1. Ta2TiWSi4 (Pmm2, #25): DFT-PBEsol frequency of the lowest Γ-point optical mode (negative values denote imaginary frequencies) 56.74 cm^-1
2. W2SeS3 (Cmce): DFT-r2SCAN heat of formation -0.83 eV/atom
3. ZrTa4 (I4/m, #87): DFT-r2SCAN heat of formation 0.09 eV/atom
4. Cs3TlNp2Se6 (C2/m, #12): r²SCAN+rVV10 effective electron mass in the b direction 6.0 mₑ, effective mass of electrons at an angle of 24° to [101] 19 mₑ
5. LaCuMg2S4 (Cmcm, #63): r²SCAN + spin-orbit coupling 900 K thermoelectric power (TEP) without doping -402 μV/K
6. La5Ta2O12 (C2/m, #12): DFT-HSE06 mean atomic volume 15.5 Å³/atom
7. NdMnSbO (P4/nmm): DFT-r2SCAN shortest Nd–O distance 2.37 Å, shortest Mn–Sb distance 2.72 Å
8. In2SnO5 (Pnma): DFT-r2SCAN E above hull 77 meV per atom, atomisation energy per atom 4.56 eV/atom, mass density 7.07 g/cm3, heat of formation with spin-orbit effects included -1.776 eV/atom
9. Pd5Cu3 (P4/mmm, #123): DFT-HSE06 electronic density of states near the Fermi level (within about 0.2 eV) 0.413 states/eV per atom
10. LiZn (100)/V2B3 (010): r²SCAN+rVV10 work per unit area to separate the interface into two free surfaces 3.67 J/m², shortest interatomic distance across the interface 2.26 Å, ΔΦ (LiZn relative to V2B3) -0.776 eV
11. Ti4SnSb (I4mm): DFT-r2SCAN mass density 6.28 g/cm3, E_hull (compound itself excluded from the hull) 21 meV per atom, atomisation energy per atom 4.54 eV/atom, D(E_F) 0.53 per eV per atom
12. HfV4C4P (I4/mmm, #139): MACE-MPA-0 (machine-learned potential) G_H 109.4 GPa, VRH Young's modulus 280.2 GPa, elastic modulus C11 360.1 GPa, elastic modulus C12 167.4 GPa, elastic modulus C13 70.59 GPa, elastic modulus C33 591.5 GPa
13. SrMgAg5 (I-4m2, #119), neutral native strontium interstitial (Sr(i)), 28-atom cell, from the pure elements: DFT-PBEsol formation energy 3.90 eV
14. RbMnPuO6 (P312): DFT-r2SCAN E above hull 102 meV per atom, atomisation energy per atom 4.87 eV/atom, mass density 5.39 g/cm3, heat of formation with spin-orbit effects included -2.247 eV/atom
15. NaScAt4 (P2/m): r²SCAN+rVV10 absolute value of eQV_zz/h at the scandium nucleus 10.8 MHz, highest ν_NQR(Sc) 2.30 MHz
16. Ga5As3Se3 (Pmm2, #25), substitutional mercury on the gallium site (Hg(Ga)) (next to 3 As and 1 Se), 1 in 30: r²SCAN+rVV10 ΔE_sub 1.74 eV
17. MnAl5 (I4/mcm): DFT-r2SCAN Mn-site V_zz 0.40 ×10²¹ V/m², Mn-site field-gradient asymmetry parameter 0.00, absolute value of eQV_zz/h at the manganese nucleus 3.16 MHz, highest ν_NQR(Mn) 0.949 MHz
18. KSbO3-type Bi3Ir3O11, double counting: following, bands: r2scan, kelvin: 600: r²SCAN+DMFT at 600 K with no U on the anions, paramagnetic DMFT gap in the paramagnetic phase 0.0 eV, DMFT mass enhancement 1.15, DMFT long-time local moment along one axis in the paramagnetic state, maximum over sites 0.17 Bohr magnetons, maximum instantaneous local moment along a single axis (DMFT) 1.34 Bohr magnetons
19. AgSO3F (C2/m): r²SCAN+rVV10 F-site V_zz 23.8 ×10²¹ V/m², F-site field-gradient asymmetry parameter 0.04
20. KBiO2 (C2/c): DFT (LDA) (remark: doubtful: it relaxed to a cell whose proportions differ from the given one's by over 8%) mean atomic volume 17.2 Å³/atom [expt.: volume 18.92 Å³/atom (diffraction)]
21. CaYAgTe2S (Cmcm): r²SCAN+rVV10 heat of formation -1.48 eV/atom
22. Ba2GaSbAs (P21/m, #11): r²SCAN+rVV10 absolute value of eQV_zz/h at the antimony nucleus 255 MHz, highest ν_NQR(Sb) 68.1 MHz, As-site V_zz 13.3 ×10²¹ V/m², As-site field-gradient asymmetry parameter 0.85, absolute value of eQV_zz/h at the arsenic nucleus 100 MHz, highest ν_NQR(As) 55.8 MHz
23. Ti2O (0001)/Nb3Pt (110): r²SCAN+rVV10 work per unit area to separate the interface into two free surfaces 4.89 J/m², shortest interatomic distance across the interface 2.49 Å, ΔΦ (Ti2O relative to Nb3Pt) -0.14 eV
24. MgInAl (C2/m, #12): DFT-r2SCAN heat of formation -0.01 eV/atom